DFT results

HSE run on monoclinic WTaMoRu₅ (Cm) finished: density of states within about 0.4 eV of the Fermi energy = 0.575 states/eV per atom, E_mix (ref. WMo₂Ru₅ and WTa₂Ru₅, both Fmm2) = -2.230 meV/atom
r²SCAN run on triclinic CaSi₂B₂O₈ (P1̄) finished: shear elastic modulus = 126 GPa, elastic modulus (E) = 303 GPa [experiment: CaSi2B2O8 (danburite, Pnma): shear modulus = 64.2 GPa (single crystal, 298 K, isotropic average)]
r²SCAN run on ZrRhAu2 (P4/nmm) finished: interband imaginary permittivity ε″ at 3 eV = 16, interband imaginary permittivity ε″ at 5 eV = 10
r2SCAN+U+rVV10 run on triclinic Co(H₃PO₄)₂(H₂PO₄)₂ (P1̄) finished: NV (300 K) = 9.1e+20 cm⁻³, E(VB) − E(VB−1) in the spin channel of the valence-band maximum = 0.10 eV, depth of the opposite-spin valence-band top below the VBM = 0.55 eV
HSE run on trigonal TlPuVCl₆ (P3̄1c) finished: theoretical minimum direct band gap = 2.75 eV
r2SCAN+U run on rhombohedral nickel(II) hexafluorosilicate (R3̄) (remark: without LO-TO splitting) finished: top zone-centre optical mode = 711 cm⁻¹
r2SCAN+rVV10 run on monoclinic KLaGeS₄ (P2₁), T = 300 K finished: κ-weighted median phonon group velocity for transport along the most conductive direction = 1.5 km/s, τ_median of heat carriers along the axis of largest κ = 6.8 ps
r2SCAN+rVV10 and r2SCAN run on hexagonal BaZnOTe (P6₃mc) finished: maximum e33 over all directions = 0.33 C m⁻², longitudinal piezoelectric d constant maximised over direction = 8.0 pC/N, highest shear-mode piezoelectric charge coefficient = 9.8 pC/N, hydrostatic d coefficient magnitude = 1.8 pC/N, maximum longitudinal piezoelectric voltage coefficient g33* = 92.8 mV m/N, maximum piezoelectric coupling k² for the thickness mode = 2.0 %
r²SCAN run on tetragonal TaNi₄Al₅ (P4/mmm) (remark: metallic, and in good metals electrons carry most of the heat) finished: electronic thermal conductivity κe at 300 K estimated using the Wiedemann-Franz law = 58 W m-1 K-1, bulk modulus divided by modulus of rigidity = 1.88, longitudinal sound velocity = 6.45 km/s, shear sound velocity = 3.60 km/s, average elastic wave velocity vm = 4.01 km/s, θ_Debye = 512 K, κ_min = 1.4 W m-1 K-1
r²SCAN run on orthorhombic WNi₃Cu₂ (Pmmn) finished: net magnetic moment μ = 0.00 μ_B/atom
DD-RSH-CAM run on orthorhombic GaAl₄PAs₄ (Imm2), at 3 GPa finished: theoretical minimum direct band gap = 2.383 eV
r²SCAN run on CaSiTeO6 (P-31c) finished: Si–O nearest-neighbor distance = 1.80 Å, Te–O nearest-neighbor distance = 1.92 Å, Ca–O nearest-neighbor distance = 2.38 Å
r²SCAN run on hexagonal Sc₅Cd₄ (P6₃/mcm) finished: specific surface energy of the easiest face in its most favourable termination = 1.08 J/m2
r²SCAN run on hexagonal CaGaSi (P6̄m2) finished: perceptual lightness L* = 66, a* = -5, CIE 1976 b* coordinate = -16, C* (CIELAB color) = 17
r2SCAN+rVV10 with HSE06 band edges run on monoclinic ZnInGeAs₃ (Cm), indium on the zinc site (In_Zn) (remark: further charges may be stable) finished: (+1/0) charge transition level above the VBM = 0.30 eV, donor ionization energy (+1/0) = 0.00 eV
r²SCAN run on tetragonal CdZnGe₂As₄ (I4̄) finished: r.m.s. amplitude of thermal vibration of As along the c-axis at T = 298 K = 0.096 Å, 298 K rms displacement ⟨u_⊥c²⟩^(1/2) of arsenic atoms = 0.094 Å
HSE run on amorphous HfAl2O5, Ga on Al's site (remark: this method missed its lab check; a learned potential made the glass) finished: 1σ site-to-site variation in the vertical trap level above EV, charge state change -1 to 0 = 0.27 eV, 1σ site-to-site variation in the vertical trap level above EV, charge state change -2 to -1 = 0.67 eV
PBEsol+U run on monoclinic KEuPdO₃ (C2/m) finished: frequency of the most intense IR-active phonon = 696 cm⁻¹, intensity of the strongest IR band = 976 km/mol, combined IR intensity of all vibrational modes = 3590 km/mol, frequency of the highest polar LO mode = 753 cm⁻¹
r²SCAN run on AgRu2(P2O7)2 (P-1) finished: elastic constant C11 = 153 GPa, elastic constant C12 = 62.6 GPa, elastic constant C13 = 60.1 GPa, elastic constant C22 = 155 GPa, elastic constant C23 = 74.8 GPa, elastic constant C33 = 106 GPa
HSE run on tetragonal Zr₂Cu₂GeSiSb₂ (P4̄m2) finished: theoretical band gap = 0.00 eV
HSE06, as a correction to r2SCAN+rVV10 run on tetragonal HgBeTe₂(110) surface (I4̄2d) finished: surface HSE06 ionisation potential (IP) = 5.41 eV, surface hybrid-functional (HSE06) electron affinity at the most stable facet = 3.52 eV
a hydrogen-like model (on r2SCAN+rVV10's band mass) run on delta-GaSe (P63mc), Mg on Ga's site (remark: a hydrogen-like estimate) finished: EA − EV = 0.06 eV, ionisation energy of the defect's deepest level with respect to the closer band edge = 0.06 eV
r²SCAN run on tetragonal WMnPt₂ (P4/mmm) finished: wavelength of the reflectance dip = 490 nm, R at the reflectance dip = 55 %
r²SCAN run on Rb2Se2O5 (P1) finished: high-frequency dielectric constant ε∞ (r2SCAN) = 2.55
r²SCAN run on orthorhombic Mg₃Ir₄Sn (Pmmm) finished: V/N = 15.2 A^3/atom
r²SCAN run on trigonal zinc hexafluorostannate (P3̄1c) finished: density of states effective mass for electrons = 0.52 m₀, effective density of states in the conduction band at 300 K = 9.4e+18 cm⁻³, energy offset of the second conduction band from the first = 1.55 eV, mh = 5.2 m₀, DOS effective mass m*_DOS (holes) = 11 m₀, NV (300 K) = 9.7e+20 cm⁻³
r²SCAN run on monoclinic CrFeSb₄ (P2/m) finished: N(EF) = 0.53 per eV per atom
WC run on β-beryllium monoxide, +2.4% biaxial strain in (100), no Poisson relaxation finished: theoretical minimum direct band gap = 6.716 eV [experiment: unstrained BeO (wurtzite, P63mc): band gap = 10.6 eV]
r2SCAN+SOC run on rock salt germanium(II) telluride (remark: The undoped crystal's own electrons and holes change the coefficient by 10 μV/K or more up to 10¹⁸ per cm³ at 300 K, up to 10¹⁹ at 600 K and up to 10²⁰ at 900 K, and the second set's often at heavier doping and lower temperature too. Those values hang on the gap, and on giving electrons and holes the same relaxation time. r2SCAN can close a real gap. HSE06 gives these bands a gap of 0.29 eV) finished: undoped Seebeck coefficient at 300 K = 78 μV K⁻¹, undoped Seebeck coefficient at 600 K = 68 μV K⁻¹, undoped Seebeck coefficient at 900 K = 40 μV K⁻¹
PET-OMat-S (machine-learned potential) run on orthorhombic Hf₃CoGe₂(100) surface (Pnma), 15.8 Å thick film finished: surface energy γ = 1.57 J/m2
r²SCAN run on hexagonal Lu₃(SeO₃)₄F (P6₃) finished: vibrational free energy at 50 K = 64 meV/atom, vibrational free energy at 100 K = 62 meV/atom, vibrational free energy at 200 K = 50 meV/atom, vibrational free energy at 298 K = 31 meV/atom, vibrational free energy at 600 K = -65 meV/atom, vibrational free energy at 1000 K = -248 meV/atom
HSE06+D3 run on FeCr2O4 (Fd-3m) (remark: D3 may have made this false) finished: isotropic shear modulus = 68.6 GPa, effective isotropic Young modulus Y = 185 GPa, isotropic Poisson ratio ν = 0.349, elastic stiffness coefficient c11 = 266 GPa, elastic stiffness coefficient c12 = 175 GPa, elastic stiffness coefficient c13 = 175 GPa [experiment: shear modulus = 104.9 GPa (chromite, spinel, single crystal, 298 K), C11 = 322.5 GPa (chromite, single crystal, 298 K), C12 = 144 GPa (chromite, spinel, single crystal, 298 K)]